Computed values

Formula	Space group	Functional	Remark	Result	lab value
GaCoMo	I4mm, #107	PBEsol+DMFT	-	coefficient of the T-linear term in the electronic heat capacity 8.613 mJ/(mol K²)	-
AlTi4N3	P63/mmc	r²SCAN	-	heat capacity at constant volume (50 K) 7.2 J/(mol K); heat capacity at constant volume (100 K) 44.8 J/(mol K); heat capacity at constant volume (200 K) 112.0 J/(mol K); heat capacity at constant volume (298 K) 148.8 J/(mol K); heat capacity at constant volume (600 K) 184.0 J/(mol K); heat capacity at constant volume (1000 K) 193.6 J/(mol K)	heat capacity = 150 J/(mol K) (298 K)
PuMnBa$_{3}$S$_{6}$	R$\bar{3}$c, #167	r2SCAN+rVV10	-	hull distance 0.0 meV atom⁻¹; cohesive energy of the solid 5.03 eV per atom; DOS at the Fermi level 0.38 per eV per atom; bare Sommerfeld coefficient 10.0 mJ/(mol K²); D$_{calc}$ 5.29 g/cm³; formation energy per atom including spin-orbit coupling -2.104 eV per atom	-
SnIrY$_{2}$	P4/mmm, #123	r²SCAN	-	hull distance 93 meV atom⁻¹; cohesive energy of the solid 5.45 eV per atom; DOS at the Fermi level 0.62 per eV per atom; bare Sommerfeld coefficient 5.84 mJ/(mol K²); D$_{calc}$ 8.68 g/cm³; formation energy per atom including spin-orbit coupling -0.783 eV per atom	-
V$_{2}$NbTe$_{6}$	C2/m, #12	r2SCAN+rVV10	-	hull distance 73 meV atom⁻¹; cohesive energy of the solid 3.99 eV per atom; DOS at the Fermi level 0.31 per eV per atom; bare Sommerfeld coefficient 6.66 mJ/(mol K²); D$_{calc}$ 6.61 g/cm³; formation energy per atom including spin-orbit coupling -0.471 eV per atom	-
Be$_{4}$RuMn	F$\bar{4}$3m, #216	r²SCAN	-	hull distance 0.0 meV atom⁻¹; cohesive energy of the solid 4.52 eV per atom; DOS at the Fermi level 0.24 per eV per atom; bare Sommerfeld coefficient 3.42 mJ/(mol K²); D$_{calc}$ 5.68 g/cm³	-
LMP (LiMnPO$_{4}$)	Cmcm, #63	r2SCAN+U	-	phonon entropy at 50 K 4.9 J/(mol K); phonon entropy at 100 K 24.5 J/(mol K); phonon entropy at 200 K 72.1 J/(mol K); phonon entropy at 298 K 114.8 J/(mol K); phonon entropy at 600 K 211.4 J/(mol K); phonon entropy at 1000 K 293.3 J/(mol K)	-
Fe$_{2}$CuSr$_{3}$O$_{8}$	Pmm2, #25	r2SCAN+U	-	heat capacity at constant volume (50 K) 49 J/(mol K); heat capacity at constant volume (100 K) 139 J/(mol K); heat capacity at constant volume (200 K) 246 J/(mol K); heat capacity at constant volume (298 K) 293 J/(mol K); heat capacity at constant volume (600 K) 333 J/(mol K); heat capacity at constant volume (1000 K) 343 J/(mol K)	-
ScPd6Sb	P4/mmm	PBEsol+DMFT	-	coefficient of the T-linear term in the electronic heat capacity 7.328 mJ/(mol K²)	-
HfSnSi$_{2}$O$_{8}$	Cmmm, #65	PET-OMAD-S (machine-learned potential)	-	lowest optical-branch frequency at the BZ center (negative for an imaginary mode) 84.16 1/cm; orientation-averaged linear thermal expansion coefficient α$_{L}$(300 K) 4.450 ×10⁻⁶ K⁻¹; thermodynamic Grüneisen parameter γ$_{th}$ at 300 K 1.125; Cp (300 K) 208.8 J/(mol K); third-law entropy at 298.15 K 176.3 J/(mol K)	-
FeMn	P$\bar{6}$m2, #187	GGA-PBEsol	-	third-law entropy at 298.15 K 48.40 J/(mol K)	-
CuGa$_{2}$GeO$_{5}$	P3m1, #156	PBEsol+DMFT	-	coefficient of the T-linear term in the electronic heat capacity 6.525 mJ/(mol K²)	-
Co$_{0.68}$Si$_{0.2}$B$_{0.12}$ glass	-	r²SCAN	a learned potential made the glass; some cells are partly ordered	S$_{vib}$(300 K) 2.95 k_B per atom; zero-point energy 49.1 meV atom⁻¹	-
Y2Ru3Si	P63/mmc	r²SCAN	-	hull distance 81 meV atom⁻¹; cohesive energy of the solid 5.82 eV per atom; DOS at the Fermi level 0.62 per eV per atom; bare Sommerfeld coefficient 8.76 mJ/(mol K²); D$_{calc}$ 8.09 g/cm³	-
BaMg(SO4)2	R-3	r²SCAN	-	heat capacity at constant volume (50 K) 38 J/(mol K); heat capacity at constant volume (100 K) 92 J/(mol K); heat capacity at constant volume (200 K) 156 J/(mol K); heat capacity at constant volume (298 K) 196 J/(mol K); heat capacity at constant volume (600 K) 257 J/(mol K); heat capacity at constant volume (1000 K) 281 J/(mol K)	-
YInSi	Cmcm	r²SCAN	-	hull distance 78 meV atom⁻¹; cohesive energy of the solid 4.31 eV per atom; DOS at the Fermi level 0.45 per eV per atom; bare Sommerfeld coefficient 3.18 mJ/(mol K²); D$_{calc}$ 5.64 g/cm³	-
BiNi$_{4}$Sb$_{12}$	Im$\bar{3}$, #204	r²SCAN	-	hull distance 81 meV atom⁻¹; cohesive energy of the solid 3.08 eV per atom; DOS at the Fermi level 0.58 per eV per atom; bare Sommerfeld coefficient 23.5 mJ/(mol K²); D$_{calc}$ 7.97 g/cm³; formation energy per atom including spin-orbit coupling -0.062 eV per atom	-
SnNi$_{4}$Sr$_{2}$Si	P$\bar{3}$m1, #164	r²SCAN	-	hull distance 146 meV atom⁻¹; cohesive energy of the solid 4.12 eV per atom; DOS at the Fermi level 0.58 per eV per atom; bare Sommerfeld coefficient 10.88 mJ/(mol K²); D$_{calc}$ 5.78 g/cm³; formation energy per atom including spin-orbit coupling -0.356 eV per atom	-
Fe2Rh2Pt5	Fmmm	r²SCAN	-	hull distance 27 meV atom⁻¹; cohesive energy of the solid 5.63 eV per atom; DOS at the Fermi level 0.69 per eV per atom; bare Sommerfeld coefficient 14.58 mJ/(mol K²); D$_{calc}$ 16.53 g/cm³; formation energy per atom including spin-orbit coupling -0.214 eV per atom	-
rock salt lutetium bismuthide (LuBi)	-	r2SCAN+rVV10	-	heat capacity at constant volume (50 K) 29.4 J/(mol K); heat capacity at constant volume (100 K) 43.0 J/(mol K); heat capacity at constant volume (200 K) 48.0 J/(mol K); heat capacity at constant volume (298 K) 49.0 J/(mol K); heat capacity at constant volume (600 K) 49.6 J/(mol K); heat capacity at constant volume (1000 K) 49.8 J/(mol K)	-
Al$_{2}$Au$_{2}$SrBa$_{2}$O$_{5}$	I2$_{1}$2$_{1}$2$_{1}$, #24	harmonic phonons in HSE06 (as a correction to r2SCAN's)	-	upper edge divided by lower edge of the lowest-frequency gap in the HSE06 phonon spectrum (set to 1 without a gap) 1.02; HSE06 zero-point energy 52.7 meV atom⁻¹; vibrational entropy at 298 K (HSE06) 364 J/(mol K); harmonic vibrational specific heat C$_{v}$ at T = 298 K calculated with HSE06 245 J/(mol K)	-
Sr$_{8}$As$_{5}$S	I$\bar{4}$, #82	r2SCAN+rVV10	-	hull distance 22 meV atom⁻¹; cohesive energy of the solid 3.93 eV per atom; DOS at the Fermi level 0.56 per eV per atom; bare Sommerfeld coefficient 18.5 mJ/(mol K²); D$_{calc}$ 4.49 g/cm³	-
VTbO$_{3}$	Pnma, #62	r2SCAN+U	-	heat capacity at constant volume (50 K) 13.5 J/(mol K); heat capacity at constant volume (100 K) 36.5 J/(mol K); heat capacity at constant volume (200 K) 75.5 J/(mol K); heat capacity at constant volume (298 K) 96.5 J/(mol K); heat capacity at constant volume (600 K) 116.0 J/(mol K); heat capacity at constant volume (1000 K) 121.5 J/(mol K)	-
Sn$_{2}$Ir$_{2}$Ba	I4/mmm, #139	r²SCAN	-	hull distance 75 meV atom⁻¹; cohesive energy of the solid 4.98 eV per atom; DOS at the Fermi level 0.86 per eV per atom; bare Sommerfeld coefficient 10.15 mJ/(mol K²); D$_{calc}$ 10.82 g/cm³; formation energy per atom including spin-orbit coupling -0.419 eV per atom	-